Calculations on gamma-sodium ferrite (at 300 K) with r2SCAN+U yield a median mean free path of heat-carrying phonons of 29 nm, a median velocity of the phonons responsible for heat conduction of 3.0 km/s and a median relaxation time τ of the heat carriers of 7.4 ps.

With r2SCAN, we obtain for LaY2Al2 (P4/mbm) a lanthanum 5d density of states at the Fermi energy per eV per lanthanum atom of 1.16, a lanthanum 4f density of states at the Fermi energy per eV per lanthanum atom of 0.10, an yttrium 4d density of states at the Fermi energy per eV per yttrium atom of 1.01 and an aluminum 3p density of states at the Fermi energy per eV per aluminum atom of 0.34.

Calculations on SrLaCuS3 (Cmcm, no. 63) with GAM yield a calculated lowest direct bandgap of 1.877 eV. As measured, SrLaCuS3 (alloy, Pnma) has a band gap of 1.86 eV (diffuse reflectance).

Calculations on La3In (P63/mmc, no. 194) with r2SCAN yield an interband contribution to ε2 at 3 eV of 12 and an interband contribution to ε2 at 5 eV of 5.0.

Calculations on Ta5Nb (Cmmm) with r2SCAN yield a free-carrier plasma frequency of 8.02 eV, an rms band velocity at the Fermi level of 5.94 ×10⁵ m/s, a resistivity–mean free path product (ρλ) of 4.77 ×10⁻¹⁶ Ω m², a lowest plasma frequency ωp of 7.51 eV, a largest intraband plasma frequency of 8.31 eV and a ρλ product along the best axis of 4.39 ×10⁻¹⁶ Ω m².

Calculations on the InP–InAs heterointerface on InP(001) with HSE06 with spin–orbit coupling yield a conduction band offset Ec(second layer) − Ec(first layer) of -0.485 eV, a valence band offset Ev(first layer) − Ev(second layer) of -0.581 eV, a calculated energy gap of the first layer of 1.384 eV and a calculated energy gap of the second layer of 0.319 eV. Experiment gives the interface of InP with InAs a conduction band offset of 0.5 eV (InP's edge is the higher).

Calculations on a hydrogen–nitrogen defect pair (H_{i}–N_{As}) in zinc-blende gallium arsenide (F-43m, no. 216) with r2SCAN (remark: the host may rearrange around N_As–H_i(-1)) yield an E_bind for N_{As}⁰ + H_{i}⁻ → (N_{As}-H_{i})⁻ (energy cost of separating the pair) of 1.02 eV.

Calculations on TaMoSi2As2 (P4mm, no. 99) with HSE06 yield an atomic volume of 15.5 A^3/atom.